Pd$_{4}$PtSn$_{10}$ (space group R$\bar{3}$m), 119Sn Mössbauer resonance by r²SCAN -> mean isomer shift δ with respect to CaSnO$_{3}$ or SnO$_{2}$ 2.17 mm/s
LaPdCuSn$_{2}$ (space group P4/nmm) by r²SCAN -> d$_{NN}$(Cu–Sn) 2.62 Å, d$_{NN}$(Pd–Sn) 2.64 Å, d$_{NN}$(La–Cu) 3.42 Å
InGaSn2 (space group P4/mmm) by r²SCAN -> number of electrons in occupied 4p states per Ga atom 1.7, band center ε_4p − E$_{F}$ of occupied Ga states -3.75 eV, number of electrons in occupied 5s states per Sn atom 1.6, band center ε_5s − E$_{F}$ of occupied Sn states -6.44 eV, number of electrons in occupied 5p states per Sn atom 2.2, band center ε_5p − E$_{F}$ of occupied Sn states -3.33 eV
4H-ZnS (space group P63mc) by HSE -> volume per atom 20 Å3/atom; vs lab value: volume = 19.81 Å³/atom (4-layer polytype, diffraction)
K$_{2}$Cd(CN)$_{4}$ (space group Fd$\bar{3}$m) by RPBE -> ΔE$_{f}$ -0.1 eV/atom
Fe$_{2}$CoB$_{2}$ (space group Immm) by r²SCAN -> ε$_{2}$ at 3 eV excluding the intraband (Drude) term 14, ε$_{2}$ at 5 eV excluding the intraband (Drude) term 9.5
NaIn$_{2}$PaTe$_{4}$ (space group P2/m) by HSE -> highest Pa on-site moment magnitude within atom-centered spheres 1.04 μB
NaCu$_{2}$MnBr$_{6}$ (space group C2/c) by r2SCAN+U+rVV10 -> number of electrons in occupied 3d states per Cu atom 9.6, band center ε_3d − E$_{F}$ of occupied Cu states -1.42 eV, number of electrons in occupied 3d states per Mn atom 5.2, band center ε_3d − E$_{F}$ of occupied Mn states -3.97 eV, number of electrons in occupied 4p states per Br atom 5.6, band center ε_4p − E$_{F}$ of occupied Br states -2.78 eV
Ba$_{2}$CuZn$_{3}$Ga$_{4}$ (space group P$\bar{4}$m2) by r²SCAN -> number of electrons in occupied 4s states per Ga atom 1.5, band center ε_4s − E$_{F}$ of occupied Ga states -5.95 eV, number of electrons in occupied 4p states per Ga atom 2.9, band center ε_4p − E$_{F}$ of occupied Ga states -2.24 eV
C10H8Cl2MnN2 (space group Pban) by r2SCAN+rVV10 -> mean atoms-in-molecules (AIM) basin volume for N 13.3 Å³, mean atoms-in-molecules (AIM) basin volume for H 5.9 Å³, mean atoms-in-molecules (AIM) basin volume for Mn 10.8 Å³, mean atoms-in-molecules (AIM) basin volume for C 10.5 Å³, mean atoms-in-molecules (AIM) basin volume for Cl 29.5 Å³
single-layer MoSSe (S side down) supported on ZrSiSe by r2SCAN+rVV10 with HSE06 band edges (remark: this method failed a lab check: a barrier's change between two contacts, against spectra) -> Schottky barrier Φ$_{n}$ 0.621 eV, Schottky barrier Φ$_{p}$ 1.33 eV
LaTaO$_{4}$ (space group C2/m) by r²SCAN (remark: without LO-TO splitting) -> highest optical phonon frequency at Γ 813 cm⁻¹; vs lab value: LaTaO4 (P21/c): highest zone-centre phonon = 832 cm⁻¹ (polycrystal, 97.5% dense, infrared reflectivity fit)
SnBr$_{2}$ (space group P6$_{3}$/m) by r2SCAN+rVV10 -> Pugh ratio (K/G) 1.53, longitudinal wave speed c$_{L}$ 2.44 km s⁻¹, speed of sound (transverse waves) 1.44 km s⁻¹, average speed of sound 1.60 km s⁻¹, Debye temperature 150 K, κ$_{min}$ 0.30 W/(m·K)
TiAgZn$_{6}$ (space group P4/mmm) by r²SCAN -> volume per atom 15 Å3/atom
Ti$_{3}$NiAl$_{3}$Si$_{2}$ (space group P$\bar{6}$2m) by r²SCAN -> intraband plasma frequency 2.86 eV, root mean square (RMS) electron velocity on the Fermi surface 2.69 ×10⁵ m/s, electrical resistivity times electron MFP 18.0 ×10⁻¹⁶ Ω m², minimum unscreened plasma frequency 2.45 eV, largest principal plasma frequency 3.05 eV, ρ$_{0λ}$ along the best axis 17.4 ×10⁻¹⁶ Ω m²
WNiPt$_{6}$ (space group I4/mmm) by r²SCAN -> average interband contribution to Im(ε) in the 800–2500 nm range 75
Fe$_{2}$MnAl (space group F$\bar{4}$3m) by r²SCAN -> average Bader charge of Fe -0.45 e, average Bader charge of Mn -0.21 e, average Bader charge of Al 1.12 e
Ta$_{2}$W$_{2}$C$_{3}$Si (space group C2/m) by PET-MAD-S 1.6 (machine-learned potential) -> Hill shear modulus 99.12 GPa, isotropic Young's modulus in the Voigt–Reuss–Hill (VRH) scheme 263.6 GPa, ν$_{VRH}$ 0.330, v$_{L}$ (polycrystal) 5.370 km s⁻¹, transverse wave speed c$_{T}$ in a polycrystalline solid 2.705 km s⁻¹, θ$_{D}$^el 392.7 K
AgGaTeSe (space group Cc), (010) surface, ending in AgTe over GaSe, from the bulk band edges by r2SCAN+rVV10 -> valence band maximum below the vacuum level 5.3 eV
SbPSe (space group P4/nmm) by r²SCAN (remark: doubtful) -> DOS within ~0.2 eV of E$_{F}$ 0.418 states/eV per atom
K$_{3}$TcO$_{5}$ (space group P3$_{1}$21) by r²SCAN -> electron effective mass 4.60 m_e
Cs$_{2}$OsF$_{6}$ (space group P$\bar{3}$m1) by HSE -> computed band-gap energy 2.3 eV
orthorhombic LaFeO$_{3}$(110) deposited on hexagonal BeO(0001)A by r2SCAN+rVV10 with HSE06 band edges -> valence band discontinuity ΔE$_{v}$ (positive if higher in LaFeO$_{3}$) 4.52 eV, conduction band discontinuity ΔE$_{c}$ (positive if higher in LaFeO$_{3}$) -1.41 eV
NaMnI$_{4}$ (space group C2/m) by r2SCAN+U+rVV10 -> intraband plasma frequency 1.06 eV, root mean square (RMS) electron velocity on the Fermi surface 1.98 ×10⁵ m/s, electrical resistivity times electron MFP 97.5 ×10⁻¹⁶ Ω m², minimum unscreened plasma frequency 0.59 eV, largest principal plasma frequency 1.53 eV, ρ$_{0λ}$ along the best axis 52.8 ×10⁻¹⁶ Ω m²